{"formula": "Mg3Ir2P2", "sg": "No. 63", "xc": "r²SCAN", "interband contribution to ε_2 at 3 eV": 9.6, "interband contribution to ε_2 at 5 eV": 8.1}
{"formula": "NH4PH2S2", "sg": "No. 67", "xc": "r2SCAN+rVV10", "m*_DOS (electrons) [m_0]": 1.1, "N_C (300 K) [cm⁻³]": 2.9e+19, "spacing of the two lowest CBs [eV]": 0.18, "m_h* [m_0]": 0.84, "hole density-of-states effective mass [m_0]": 1.8, "valence-band effective DOS at 300 K [cm⁻³]": 6.3e+19}
{"formula": "AuBiIn", "sg": "No. 216", "xc": "LDA+SOC", "density of states N(E) averaged over approximately E_F ± 0.2 eV [states/eV per atom]": 0.552}
{"formula": "SiO2(100) (P41212)/cubic AlAs(110)", "xc": "r2SCAN+rVV10", "shortest nearest-neighbour distance across the interface [Å]": 1.73}
{"formula": "Hf4PdC2", "sg": "Cmcm", "xc": "r²SCAN", "electric field gradient V_zz at Pd [×10²¹ V/m²]": -15.4, "EFG asymmetry parameter η at the Pd site": 0.55, "Pd quadrupolar coupling magnitude [MHz]": 245, "highest zero-field quadrupole resonance frequency of the Pd nuclei [MHz]": 69.9, "electric field gradient V_zz at C [×10²¹ V/m²]": 0.27, "EFG asymmetry parameter η at the C site": 0.64}
{"formula": "CsBi3S5", "sg": "Pnma", "xc": "r2SCAN+rVV10", "mean net atomic charge of Cs from Bader analysis [e]": 0.82, "mean net atomic charge of Bi from Bader analysis [e]": 1.35, "mean net atomic charge of S from Bader analysis [e]": -0.98}
{"formula": "Sr2BiScO6", "sg": "No. 14", "case": "substitutional Mg impurity at the Sc site (Mg_Sc)", "xc": "r2SCAN with HSE06 band edges", "remark": "further charges may be stable", "number of unpaired electrons in the +2 charge state": 1, "number of unpaired electrons in the 0 charge state": 1, "number of unpaired electrons in the -1 charge state": 0.00}
{"formula": "CaAl4O7", "sg": "No. 15", "case": "mobile holes (h⁺)", "xc": "HSE06 + spin-orbit coupling", "600 K Seebeck coefficient when doped to 1e+18 carriers per cubic centimeter [μV/K]": 714, "600 K Seebeck coefficient when doped to 1e+19 carriers per cubic centimeter [μV/K]": 515, "600 K Seebeck coefficient when doped to 1e+20 carriers per cubic centimeter [μV/K]": 316, "600 K Seebeck coefficient when doped to 1e+21 carriers per cubic centimeter [μV/K]": 107}
{"formula": "YSc2MgIn4", "sg": "No. 166", "xc": "r²SCAN", "formation energy per atom [eV atom⁻¹]": -0.4}
{"formula": "CuAs2O6 (1 0 0)", "sg": "No. 15", "case": "outermost layer O, subsurface O, As and O, from the bulk band edges", "xc": "r²SCAN", "surface ionisation energy [eV]": 8.1}
{"formula": "KZn4AsP2", "sg": "No. 166", "xc": "r²SCAN", "valence-band separation E_v1 − E_v2 [eV]": 0.00}
{"formula": "Rb4Ce3NpTe8", "sg": "No. 166", "xc": "r2SCAN+rVV10", "distance between the nearest neptunium and tellurium atoms [Å]": 3.19, "distance between the nearest cerium and tellurium atoms [Å]": 3.21, "distance between the nearest rubidium and tellurium atoms [Å]": 3.64}
{"formula": "CaTe2O5", "sg": "No. 14", "case": "substitutional C impurity at the O site (C_O), Wyck. 4e, frac. coords 0.48 0.61 0.09, defect's lowest-energy growth limit", "xc": "r2SCAN with HSE06 band edges", "remark": "further charges may be stable", "formation energy for E_F in the middle of the band gap [eV]": 4.91}
{"formula": "Be4SnAs11", "sg": "C2/m", "xc": "r²SCAN", "formation energy per atom [eV atom⁻¹]": -0.2}
{"formula": "Tm2Te4SO14", "sg": "No. 2", "xc": "r²SCAN", "formation energy per atom [eV atom⁻¹]": -1.9}
{"formula": "KGdS2", "sg": "No. 166", "xc": "r²SCAN", "conduction-band effective mass [m_0]": 0.53}
{"formula": "zircon-type HoVO4", "xc": "r2SCANh", "C33 [GPa]": 344, "C44 [GPa]": 52.4, "C66 [GPa]": 19.9, "lab value": "C33 310.5 GPa, C44 48.5 GPa, C66 16.07 GPa"}
{"formula": "Sr8ON4", "sg": "F-43m", "xc": "the RPA on formation and cohesion (on r2SCAN's orbitals)", "cohesive energy in the random-phase approximation [eV atom⁻¹]": 3.54, "E_f (RPA) [eV atom⁻¹]": -0.94}
{"formula": "zircon ErVO4", "xc": "SCAN", "unit cell dimension a [Å]": 7.030, "lattice constant c [Å]": 6.220, "lab value": "a = 7.1, c = 6.279 Å (zircon)"}
{"formula": "CaCoRuP2", "sg": "No. 119", "xc": "r²SCAN", "electric field gradient V_zz at P [×10²¹ V/m²]": -0.92, "EFG asymmetry parameter η at the P site": 0.12}
{"formula": "Ni2Ga2O5", "sg": "No. 63", "xc": "r2SCAN+U", "total magnetic moment per atom [μ_B/atom]": 0.0}
{"formula": "Cd4MnTe5", "sg": "I-4", "case": "(132) surface", "xc": "r2SCAN+rVV10", "γ_surf [J m⁻²]": 0.4}
{"formula": "Fr2RbFeF6", "sg": "No. 225", "xc": "r2SCAN + spin-orbit coupling", "orbital magnetic moment of iron with spins along the a axis [Bohr magnetons]": 0.010}
{"formula": "Sr2CaAu", "sg": "No. 99", "xc": "SevenNet-0 (machine-learned potential)", "formation energy per atom [eV atom⁻¹]": -0.4}
{"formula": "Y3BiO2S4", "sg": "No. 8", "xc": "HSE", "theoretical energy gap [eV]": 2.6}
{"formula": "Sr3Co2TiO9", "sg": "No. 5", "xc": "r2SCAN+U", "C11 [GPa]": 270, "C12 [GPa]": 82.8, "C13 [GPa]": 74.8, "C22 [GPa]": 227, "C23 [GPa]": 63.1, "C33 [GPa]": 280}
{"formula": "Sc4Pt3Ag", "sg": "No. 166", "xc": "r²SCAN", "theoretical energy gap [eV]": 0.0}
{"formula": "Si-on-Si0.75Ge0.25(001) heterojunction with Sn incorporated on an interfacial Ge or Si lattice site", "case": "1.66·10¹⁴ at./cm²", "xc": "HSE", "remark": "the alloy is an ordered stand-in", "site energy when replacing silicon in the interior of Si0.75Ge0.25, with the main interface site taken as zero [eV]": 0.01, "E(Si site, 1st atomic layer of Si0.75Ge0.25) − E(main interface site) [eV]": 0.01, "energy at the substitutional site in the second Si atomic layer relative to the main interface site [eV]": 0.00, "relative energy when substituting for Si in the bulk-like region of Si (main interface site = 0) [eV]": 0.02}
{"formula": "Al4Sb3As", "sg": "No. 215", "xc": "r²SCAN", "temperature coefficient of the valence band edge at 300 K (fixed lattice) [meV/K]": 0.19, "shift of the valence band top due to zero-point vibrations in a fixed cell [meV]": 29, "VB edge energy shift ΔE_v at 300 K excluding lattice expansion [meV]": 68}
{"formula": "CuScCl4", "sg": "No. 82", "xc": "HSE", "lowest zone-center optical phonon frequency (negative if imaginary) [cm^-1]": 47.75}
{"formula": "MgZn2O3", "sg": "No. 164", "xc": "r²SCAN", "unit cell dimension a [Å]": 3.006, "lattice constant c [Å]": 14.73, "mass density [g/cm^3]": 5.850, "average distance from each atom to its closest neighbor [Å]": 2.120}
{"formula": "FeTa2O6", "sg": "P42/mnm", "xc": "r2SCAN+U", "directionally averaged linear thermal expansion coefficient α_L at 100 K [×10⁻⁶ K⁻¹]": 2.1, "directionally averaged linear thermal expansion coefficient α_L at 200 K [×10⁻⁶ K⁻¹]": 3.9, "directionally averaged linear thermal expansion coefficient α_L at 300 K [×10⁻⁶ K⁻¹]": 5.0, "directionally averaged linear thermal expansion coefficient α_L at 400 K [×10⁻⁶ K⁻¹]": 5.6, "directionally averaged linear thermal expansion coefficient α_L at 500 K [×10⁻⁶ K⁻¹]": 6.0, "directionally averaged linear thermal expansion coefficient α_L at 700 K [×10⁻⁶ K⁻¹]": 6.3}